Computed values

| crystal | space group | system | functional | remark | computed bandgap energy [eV] | experimental value |
|---|---|---|---|---|---|---|
| rhombohedral CrNiO3 | R-3, rhombohedral | - | PBEsol+DMFT | - | 0.00 | - |
| rhombohedral TlGaCl6 | R-3, rhombohedral | - | PBEsol | - | 1.21 | - |
| CaMn0.25Ti0.75O3 | Pnma, orthorhombic | random solid solution | HSE06 | - | 3.46 | - |
| monoclinic ordered BBr1.5I1.5 | Pm, monoclinic | pressurized to 2 GPa | DD-RSH-CAM | - | 4.65 | - |
| TlGa2(BO3)3 | C2/c | - | DD-r2SCANH with spin-orbit coupling | - | 5.56 | - |
| BeS | P63mc | - | HSE06 | - | 4.20 | BeS (F-43m): band gap = 5.5 eV |
| β-MgCl2 | P-3m1 | - | HSE06 | - | 6.95 | MgCl2 (R-3m): band gap = 7.5 eV (estimated from Cl K X-ray emission and absorption spectra) |
| AgAlTe2 | I-42d | - | HSE06 | - | 2.07 | band gap = 2.27 eV |
| rhombohedral GaS | R-3m, rhombohedral | - | r2SCANh | - | 2.78 | GaS (3-layer polytype, R-3m): band gap = 2.55 eV (film, room-temperature photoluminescence) |
| trigonal CrFe7Al4 | P-3m1, trigonal | - | r2SCAN | - | 0.00 | - |
| rhombohedral UHTe2 | R3m, rhombohedral | - | r2SCAN+rVV10 | - | 0.20 | - |
| Ca5Bi3O | I4/mcm | - | HSE06 | - | 0.00 | - |
| tetragonal BaNiAuSn2 | P4/nmm, tetragonal | - | r2SCAN | - | 0.00 | - |
| rhombohedral GaAsF6 | R-3, rhombohedral | - | r2SCAN+rVV10 | - | 4.61 | - |
| tetragonal Na2SrMgBi2 | P-4m2, tetragonal | - | LDA | doubtful: the gap is so narrow that the bands may be crossed or inverted | 0.07 | - |
| monoclinic Ru2VO7 | P2/c, monoclinic | - | r2SCAN+rVV10 | - | 0.10 | - |
| orthorhombic Ba2AgF6 | Cmce, orthorhombic | - | HSE06 | - | 2.73 | - |
| orthorhombic Sc2AlN3 | Immm, orthorhombic | - | evGW@r2SCAN | - | 1.93 | - |
| rhombohedral Cd3HgSb4As4 | R3m, rhombohedral | - | HSE06 | - | 0.00 | - |
| cubic Mn3FeS4 | P-43m, cubic | - | HSE06 | - | 2.01 | - |
| wurtzite BeTe | - | - | LDA | - | 2.21 | BeTe (F-43m): band gap = 2.8 eV |
| tetragonal ZrAgAl | I4mm, tetragonal | - | HISS | - | 0.00 | - |
| cubic Sr2NiPtZn6 | Fm-3m, cubic | - | r2SCAN | - | 0.00 | - |
| hexagonal Bi3CuSiSe7 | P63, hexagonal | - | HSE06 | - | 1.70 | - |
| orthorhombic Rb6Cu3MnTa2Se4S8 | Fddd, orthorhombic | - | HSE06 | - | 0.75 | - |
| orthorhombic SnSO | P21212, orthorhombic | - | HSE06 | - | 0.00 | - |
| triclinic C8H9NOTe | P-1, triclinic | pressurized to 1.5 GPa | B1WC | - | 3.39 | - |
| tetragonal Mo2CuRh | P4/mmm, tetragonal | - | BEEF-vdW | - | 0.00 | - |
| wurtzite CdS | - | under uniaxial strain of -2% in the [11-20] direction | vdW-DF-C09 | - | 1.16 | unstrained CdS (P63mc): band gap = 2.42 eV |
| NbVO5 | Ama2 | +2.4% biaxial strain in the (001) plane | mBEEF | - | 2.40 | - |
| wolframite InTaO4 | P2/c | start: r²SCAN | GW (G₀W₀@r2SCAN) | - | 5.76 | - |
| hexagonal Mg3Pd | P63/mmc, hexagonal | - | r2SCAN | - | 0.00 | - |